Simulation summary

MgV2O4 in I41/a
functional: r2SCAN+U
Néel temperature T_N: 60 K
mean-field ordering temperature: 167 K
θ_CW: -59 K
width of the magnon spectrum: 57 meV
max. magnon speed: 11 km/s
velocity of the slowest spin waves: 6.9 km/s
experimental value: MgV2O4 (Fd-3m): Néel temperature = 45 K; MgV2O4 (spinel, Fd-3m): Curie-Weiss temperature = -750 K (approximate value)

FeAlW2O8 in P-1
functional: DFT-r2SCAN
Néel temperature T_N: 284 K
mean-field ordering temperature: 447 K
width of the magnon spectrum: 350 meV
max. magnon speed: 20 km/s
velocity of the slowest spin waves: 7.6 km/s

CsPdF₃ in Pm3̄m
functional: DFT-r2SCAN
Néel temperature T_N: 838 K
mean-field ordering temperature: 1250 K
θ_CW: -1560 K
width of the magnon spectrum: 350 meV
max. magnon speed: 120 km/s

Ti6MoRu in I4/mmm
functional: DFT-r2SCAN
remark: The state that began with all its spins parallel has lost its moments, and lies 39 meV per spin above this order in r2SCAN, which is far less than parallel spins do in the model. So its spins don't follow the model, and none of these values can be relied on
Néel temperature T_N: 305 K
mean-field ordering temperature: 438 K
θ_CW: -328 K
width of the magnon spectrum: 158 meV

InHfIrO₆ in P4₂nm
functional: DFT-r2SCAN
Néel temperature T_N: 52 K
mean-field ordering temperature: 82 K
θ_CW: -98 K
width of the magnon spectrum: 24 meV
max. magnon speed: 10 km/s
velocity of the slowest spin waves: 5.5 km/s

Co₂Si(P₂O₇)₂ in C2/c
functional: r2SCAN+U
Néel temperature T_N: 2.2 K
mean-field ordering temperature: 6.6 K
θ_CW: -4.1 K
width of the magnon spectrum: 1.3 meV
max. magnon speed: 0.37 km/s

LiBa2Cu3O6 in Fmmm
functional: DFT-r2SCAN
Néel temperature T_N: 19 K
mean-field ordering temperature: 76 K
θ_CW: 47 K
width of the magnon spectrum: 71 meV
max. magnon speed: 3.7 km/s

K₂RuTe₃O₁₂ in R3̄m
functional: DFT-r2SCAN
Néel temperature T_N: 46 K
mean-field ordering temperature: 66 K
θ_CW: -75 K
width of the magnon spectrum: 18 meV
max. magnon speed: 16 km/s
velocity of the slowest spin waves: 7.3 km/s

V₂MnAl in Immm
functional: DFT-r2SCAN
Néel temperature T_N: 1270 K
mean-field ordering temperature: 1840 K
θ_CW: -1770 K
width of the magnon spectrum: 527 meV
max. magnon speed: 120 km/s
velocity of the slowest spin waves: 96 km/s

Sr₄RuNbO₈ in Cmmm
functional: DFT-r2SCAN
Néel temperature T_N: 9.9 K
mean-field ordering temperature: 13 K
θ_CW: -2.8 K
width of the magnon spectrum: 10 meV
max. magnon speed: 4.0 km/s
velocity of the slowest spin waves: 2.0 km/s

BaFe₂O₄ in P6₃22
functional: DFT-r2SCAN
Néel temperature T_N: 1070 K
mean-field ordering temperature: 1670 K
θ_CW: -1540 K
width of the magnon spectrum: 192 meV
max. magnon speed: 60 km/s
experimental value: BaFe2O4 (Cmc21): Néel temperature = 900 K

NaCrSnSe4 in Pm
functional: r2SCAN+rVV10
Néel temperature T_N: 70 K
mean-field ordering temperature: 169 K
θ_CW: 9.9 K
width of the magnon spectrum: 48 meV
max. magnon speed: 13 km/s

Ca₂CrNb₂O₈ in P1̄
functional: r2SCAN+U
Néel temperature T_N: 7.1 K
mean-field ordering temperature: 65 K
θ_CW: -69 K
width of the magnon spectrum: 5.7 meV
max. magnon speed: 2.2 km/s

Cu₂ZnO₃ in Pmmn
functional: DFT-r2SCAN
Néel temperature T_N: 160 K
mean-field ordering temperature: 397 K
θ_CW: -238 K
width of the magnon spectrum: 329 meV
max. magnon speed: 150 km/s
velocity of the slowest spin waves: 29 km/s

Sc₂AlCrO₆ in R3
functional: r2SCAN+U
Néel temperature T_N: 1.5 K
mean-field ordering temperature: 2.0 K
θ_CW: -2.1 K
width of the magnon spectrum: 0.35 meV
max. magnon speed: 0.24 km/s
velocity of the slowest spin waves: 0.13 km/s

calcite-type FeBO₃ in R3̄c
functional: r2SCAN+U
Néel temperature T_N: 304 K
mean-field ordering temperature: 413 K
θ_CW: -460 K
width of the magnon spectrum: 43 meV
max. magnon speed: 16 km/s
velocity of the slowest spin waves: 13 km/s
experimental value: Néel temperature = 347 K (by vibrating-sample magnetometry, on a single crystal)

GeVO4 in Cmmm
functional: r2SCAN+U
Néel temperature T_N: 13 K
mean-field ordering temperature: 56 K
θ_CW: -62 K
width of the magnon spectrum: 25 meV
max. magnon speed: 11 km/s
velocity of the slowest spin waves: 2.5 km/s

K₃LiRhO₄ in C2/c
functional: DFT-r2SCAN
Néel temperature T_N: 6.5 K
mean-field ordering temperature: 8.4 K
θ_CW: 0.13 K
width of the magnon spectrum: 1.8 meV
max. magnon speed: 0.60 km/s
velocity of the slowest spin waves: 0.44 km/s

KNaFe2Br8 in P-3
functional: r2SCAN+U+rVV10
Néel temperature T_N: 2.5 K
mean-field ordering temperature: 11 K
θ_CW: -33 K

CH₆MnN₁₀ in P2₁/c
functional: DFT-r2SCAN
Néel temperature T_N: 190 K
mean-field ordering temperature: 266 K
θ_CW: -272 K
width of the magnon spectrum: 28 meV
max. magnon speed: 17 km/s
velocity of the slowest spin waves: 12 km/s

CrGeON in Pmc2₁
functional: DFT-r2SCAN
Néel temperature T_N: 926 K
mean-field ordering temperature: 2080 K
θ_CW: -2390 K
width of the magnon spectrum: 284 meV
max. magnon speed: 90 km/s

tetragonal Ba₂YCu₃O₆
functional: DFT-r2SCAN
Néel temperature T_N: 226 K
mean-field ordering temperature: 391 K
θ_CW: -324 K
width of the magnon spectrum: 475 meV
max. magnon speed: 150 km/s
experimental value: Néel temperature = 415 K (3D ordering)

AgCrS2 in R-3m
functional: DFT-r2SCAN
Néel temperature T_N: 62 K
mean-field ordering temperature: 122 K
θ_CW: 94 K
width of the magnon spectrum: 36 meV
max. magnon speed: 2.6 km/s
velocity of the slowest spin waves: 0.69 km/s
experimental value: AgCrS2 (R3m): Néel temperature = 41.6 K (by neutron diffraction and magnetic susceptibility, on a polycrystal), Curie-Weiss temperature = -55 K